First-principles data

Li$_{2}$MoF$_{5}$ [C2/m, monoclinic]
functional: DFT-r2SCAN
maximum magnetic moment on an individual atom: 1.67 Bohr magnetons
saturation magnetization: 0.00 T
magnetic energy difference ΔE = E$_{other}$ − E$_{FM}$ (lowest-energy other order): -57 meV per magnetic atom

HfBe [Cmcm]
functional: DFT-r2SCAN
remark: the magnetic order is undecided
maximum magnetic moment on an individual atom: 0.11 Bohr magnetons
saturation magnetization: 0.11 T
abs(P(E$_{F}$)): 30 %
magnetic energy difference ΔE = E$_{other}$ − E$_{FM}$ (lowest-energy other order): 2 meV per magnetic atom

NiFe$_{2}$SiO$_{6}$ [R3, rhombohedral]
functional: r2SCAN+U
maximum magnetic moment on an individual atom: 3.93 Bohr magnetons
saturation magnetization: 1.00 T
magnetic energy difference ΔE = E$_{other}$ − E$_{FM}$ (lowest-energy other order): -57 meV per magnetic atom

KMn$_{2}$SbSe [C2/m, monoclinic]
functional: r2SCAN+rVV10
maximum magnetic moment on an individual atom: 4.08 Bohr magnetons
saturation magnetization: 0.00 T
magnetic energy difference ΔE = E$_{other}$ − E$_{FM}$ (lowest-energy other order): -374 meV per magnetic atom

nickel orthosilicate [Fd$\bar{3}$m, cubic]
functional: DFT-HSE06
maximum magnetic moment on an individual atom: 1.72 Bohr magnetons
saturation magnetization: 0.00 T
magnetic energy difference ΔE = E$_{other}$ − E$_{FM}$ (lowest-energy other order): -2 meV per magnetic atom
expt.: Ni2SiO4 (Pnma): ordered moment 2.08 μB (for Ni, the larger of two sites' moments, at 2 K, by neutron diffraction, on a powder)

EuYIF$_{4}$ [P4/nmm, tetragonal]
functional: DFT-r2SCAN
remark: the magnetic order is undecided
maximum magnetic moment on an individual atom: 6.76 Bohr magnetons
saturation magnetization: 0.58 T
magnetic energy difference ΔE = E$_{other}$ − E$_{FM}$ (lowest-energy other order): 0.0 meV per magnetic atom

BaV2F6 [P63/mcm]
functional: DFT-r2SCAN
maximum magnetic moment on an individual atom: 2.26 Bohr magnetons
saturation magnetization: 0.00 T
magnetic energy difference ΔE = E$_{other}$ − E$_{FM}$ (lowest-energy other order): -27 meV per magnetic atom

V$_{6}$NiSb [Pm$\bar{3}$, cubic]
functional: DFT-r2SCAN
maximum magnetic moment on an individual atom: 0.54 Bohr magnetons
saturation magnetization: 0.41 T
abs(P(E$_{F}$)): 4 %
magnetic energy difference ΔE = E$_{other}$ − E$_{FM}$ (lowest-energy other order): 15 meV per magnetic atom

Zr$_{2}$MnCo$_{4}$Al [I4$_{1}$/amd, tetragonal]
functional: DFT-PBE
maximum magnetic moment on an individual atom: 3.36 Bohr magnetons
saturation magnetization: 0.64 T
abs(P(E$_{F}$)): 75 %
magnetic energy difference ΔE = E$_{other}$ − E$_{FM}$ (lowest-energy other order): 64 meV per magnetic atom

LaCu$_{4}$Cl$_{12}$ [Im$\bar{3}$, cubic]
functional: DFT-r2SCAN
maximum magnetic moment on an individual atom: 0.46 Bohr magnetons
saturation magnetization: 0.00 T
abs(P(E$_{F}$)): 0.0 %
magnetic energy difference ΔE = E$_{other}$ − E$_{FM}$ (lowest-energy other order): -9 meV per magnetic atom

Ti$_{3}$CoAl$_{8}$ [C2/m, monoclinic]
functional: DFT-PBE
maximum magnetic moment on an individual atom: 0.46 Bohr magnetons
saturation magnetization: 0.00 T
abs(P(E$_{F}$)): 0.0 %
magnetic energy difference ΔE = E$_{other}$ − E$_{FM}$ (lowest-energy other order): -4 meV per magnetic atom

YFe4Co [P-6m2]
functional: DFT-r2SCAN
maximum magnetic moment on an individual atom: 2.79 Bohr magnetons
saturation magnetization: 1.51 T
abs(P(E$_{F}$)): 51 %
magnetic energy difference ΔE = E$_{other}$ − E$_{FM}$ (lowest-energy other order): 117 meV per magnetic atom

KMnBr$_{3}$ [Pnma, orthorhombic]
functional: r2SCAN+U+rVV10
maximum magnetic moment on an individual atom: 4.54 Bohr magnetons
saturation magnetization: 0.00 T
magnetic energy difference ΔE = E$_{other}$ − E$_{FM}$ (lowest-energy other order): -27 meV per magnetic atom

CdCl2-type nickel iodide
functional: r2SCAN+rVV10
maximum magnetic moment on an individual atom: 1.40 Bohr magnetons
saturation magnetization: 0.00 T
magnetic energy difference ΔE = E$_{other}$ − E$_{FM}$ (lowest-energy other order): -11 meV per magnetic atom
expt.: ordered moment 1.6 μB (for Ni, at 4.2 K)

C-type chromium metaphosphate
functional: r2SCAN+U
remark: the magnetic order is undecided
maximum magnetic moment on an individual atom: 2.44 Bohr magnetons
saturation magnetization: 0.23 T

TiNiSb [F-43m]
functional: DFT-r2SCAN
maximum magnetic moment on an individual atom: 0.45 Bohr magnetons
saturation magnetization: 0.00 T
abs(P(E$_{F}$)): 0.0 %
magnetic energy difference ΔE = E$_{other}$ − E$_{FM}$ (lowest-energy other order): -9 meV per magnetic atom

AgWF8 [P21/m]
functional: r2SCAN+U
maximum magnetic moment on an individual atom: 0.47 Bohr magnetons
saturation magnetization: 0.00 T
magnetic energy difference ΔE = E$_{other}$ − E$_{FM}$ (lowest-energy other order): -82 meV per magnetic atom

ZrCrGe [P4/nmm, tetragonal]
functional: DFT-r2SCAN
maximum magnetic moment on an individual atom: 3.10 Bohr magnetons
saturation magnetization: 0.00 T
abs(P(E$_{F}$)): 0.0 %
magnetic energy difference ΔE = E$_{other}$ − E$_{FM}$ (lowest-energy other order): -413 meV per magnetic atom

Co3Pt [I4/mmm]
functional: DFT-r2SCAN
maximum magnetic moment on an individual atom: 2.12 Bohr magnetons
saturation magnetization: 1.50 T
abs(P(E$_{F}$)): 70 %
magnetic energy difference ΔE = E$_{other}$ − E$_{FM}$ (lowest-energy other order): 155.8 meV per magnetic atom
expt.: Co3Pt (phase not stated): saturation magnetisation 1.382 T (chemically ordered)

Sr$_{2}$MnSbO$_{6}$ [I4/m, tetragonal]
functional: r2SCAN+U
maximum magnetic moment on an individual atom: 3.34 Bohr magnetons
saturation magnetization: 0.37 T
magnetic energy difference ΔE = E$_{other}$ − E$_{FM}$ (lowest-energy other order): 8 meV per magnetic atom

CsPdF$_{4}$ [Imma, orthorhombic]
functional: DFT-r2SCAN
maximum magnetic moment on an individual atom: 0.43 Bohr magnetons
saturation magnetization: 0.00 T

FeRuO$_{3}$F$_{2}$ [C2, monoclinic]
functional: DFT-r2SCAN
maximum magnetic moment on an individual atom: 3.63 Bohr magnetons
saturation magnetization: 0.00 T
magnetic energy difference ΔE = E$_{other}$ − E$_{FM}$ (lowest-energy other order): -36 meV per magnetic atom

CaOs2O6 [R32]
functional: DFT-r2SCAN
maximum magnetic moment on an individual atom: 0.98 Bohr magnetons
saturation magnetization: 0.00 T

Fe6GaAs [P4/mmm]
functional: DFT-PBE
maximum magnetic moment on an individual atom: 2.56 Bohr magnetons
saturation magnetization: 1.42 T
abs(P(E$_{F}$)): 17 %
magnetic energy difference ΔE = E$_{other}$ − E$_{FM}$ (lowest-energy other order): 86 meV per magnetic atom

Ta2NiBe3 [P63/mmc]
functional: DFT-r2SCAN
maximum magnetic moment on an individual atom: 0.41 Bohr magnetons
saturation magnetization: 0.26 T
abs(P(E$_{F}$)): 7 %
magnetic energy difference ΔE = E$_{other}$ − E$_{FM}$ (lowest-energy other order): 8.9 meV per magnetic atom

MnCrTeI [P$\bar{3}$m1, trigonal]
functional: r2SCAN+rVV10
maximum magnetic moment on an individual atom: 4.48 Bohr magnetons
saturation magnetization: 0.00 T
magnetic energy difference ΔE = E$_{other}$ − E$_{FM}$ (lowest-energy other order): -249 meV per magnetic atom

EuZn [Pm$\bar{3}$m, cubic]
functional: DFT-PBE
maximum magnetic moment on an individual atom: 6.82 Bohr magnetons
saturation magnetization: 0.00 T
abs(P(E$_{F}$)): 0.0 %
magnetic energy difference ΔE = E$_{other}$ − E$_{FM}$ (lowest-energy other order): -37 meV per magnetic atom

MnAlO2(OH)2 [Pm]
functional: DFT-r2SCAN
maximum magnetic moment on an individual atom: 3.24 Bohr magnetons
saturation magnetization: 0.00 T
magnetic energy difference ΔE = E$_{other}$ − E$_{FM}$ (lowest-energy other order): -48 meV per magnetic atom

Lu$_{2}$U$_{3}$O$_{10}$ [P$\bar{1}$, triclinic]
functional: DFT-r2SCAN
maximum magnetic moment on an individual atom: 1.40 Bohr magnetons
saturation magnetization: 0.25 T
magnetic energy difference ΔE = E$_{other}$ − E$_{FM}$ (lowest-energy other order): 3 meV per magnetic atom

NaHfVSe$_{4}$ [Cm, monoclinic]
functional: r2SCAN+rVV10
maximum magnetic moment on an individual atom: 1.81 Bohr magnetons
saturation magnetization: 0.00 T
magnetic energy difference ΔE = E$_{other}$ − E$_{FM}$ (lowest-energy other order): -4 meV per magnetic atom

orthorhombic K1 Mn1 O2 [Pmc2$_1$, #26]
functional: r2SCAN+U+rVV10
maximum magnetic moment on an individual atom: 3.32 Bohr magnetons
saturation magnetization: 0.00 T
magnetic energy difference ΔE = E$_{other}$ − E$_{FM}$ (lowest-energy other order): -49 meV per magnetic atom

tetragonal FeV$_{2}$O$_{4}$
functional: r2SCAN+U
maximum magnetic moment on an individual atom: 3.32 Bohr magnetons
saturation magnetization: 0.00 T
magnetic energy difference ΔE = E$_{other}$ − E$_{FM}$ (lowest-energy other order): -38 meV per magnetic atom
expt.: FeV2O4 (spinel, Fd-3m): saturation moment per atom 0.151 μB